Calculations on anatase-type SnO2 with DFT (PBEsol) yield a volume of 13.7 Å³/atom. As measured, SnO2 (P42/mnm) has a volume of 11.92 Å³/atom (diffraction). Calculations on Bi4Pd4Ba3 in Immm, No. 71 with r²SCAN+rVV10 yield a Ba 5d contribution to N(EF) in states per eV per Ba atom of 0.35, a Pd 4d contribution to N(EF) in states per eV per Pd atom of 0.31, a Bi 6s contribution to N(EF) in states per eV per Bi atom of 0.026 and a Bi 6p contribution to N(EF) in states per eV per Bi atom of 0.53. Calculations on Ba3MgGe2 in Ibam (at 600 K) with r2SCAN meta-GGA yield a lattice thermal conductivity κL in the a direction of 0.63 W/(m K), a κL,b of 0.60 W/(m K) and a lattice thermal conductivity along the c axis of 0.61 W/(m K). With HSE06 hybrid DFT, we obtain for Cu vacancy in AgCu2AsS4 in I-42m a (0/−1) defect level above the top of the valence band of 0.04 eV and a (0/−1) defect level below the bottom of the conduction band of 1.16 eV. With MACE-MPA-0 (machine-learned potential), we obtain for Al3In4Sb7 in R3m, No. 160 (+1.5% biaxial strain in the (0001) plane) a strain energy Es of 4.016 meV atom⁻¹ and a mean biaxial stress (tension positive) of 1.257 GPa. With r2SCAN meta-GGA, we obtain for Al2CaSrSi2N6 in P1, No. 1 a wavenumber of the most intense Raman band of 288 cm-1, an area percentage of the strongest Raman peak of 20, a Raman scattering efficiency of the most intense mode of 28 ×10⁻⁹ per cm per sr, a spectrally integrated Raman efficiency (all bands) of 140 ×10⁻⁹ per cm per sr and a directionally averaged high-frequency permittivity of 4.48. With PET-OMat-S (machine-learned potential), we obtain for Zn2GdGe2 in I4/mmm, No. 139 an elastic constant C44 of 0.30 GPa and a Voigt-Reuss-Hill Poisson ratio ν_VRH of 0.415. Calculations on InAgSe2 in R-3m, No. 166 (-0.75% biaxial strain in the (11-20) plane) with r2SCAN meta-GGA yield a lowest optical-branch frequency at the BZ center (negative for an imaginary mode) of 36.10 cm-1. With HSE06 hybrid DFT, we obtain for VNpCsI6 in P312, No. 149 a theoretical Eg^dir of 3.62 eV. Calculations on B2AsP in I-42d, No. 122 with HSE06 hybrid DFT yield a high-frequency dielectric constant of 8.71, an index of refraction of 2.95, a birefringence of 0.005, an electronic zero-frequency reflectivity R(0) of 0.244 and an electronic dipole polarizability of 8.68 Å³ per formula unit. With MACE-MPA-0+D3(BJ) (machine-learned potential), we obtain for a sheet of Zr3Ti2S10 in C2/m (2 layers) (remark: doubtful) an energy of cleavage of 0.43 J m⁻². Calculations on the (010) C22H24CuN4O4 surface in P-1, No. 2 (terminated by H (out of C2H) over CH2, 2 C (out of C2H) and H) with r²SCAN+rVV10 yield an outward relaxation of surface H atoms relative to the slab center of 0.01 angstrom.